Calculated properties

* CsHBrF (Pm, No. 6): HSE06 computed least direct gap 5.63 eV, computed band gap with spin-orbit coupling 5.54 eV
* alpha-uranium trioxide (P-3m1, No. 164): r2SCAN computed least direct gap 2.21 eV; vs experiment: UO3 (P21): band gap = 2.17 eV (experimental value quoted from Idriss)
* K2NaUBr8 (P2/m): HSE06 computed least direct gap 1.75 eV
* orthorhombic CaHfO3 (Pnma): HSE06 computed least direct gap 6.15 eV, density 6.96 g/cm³, energy above competing phases -34 meV/atom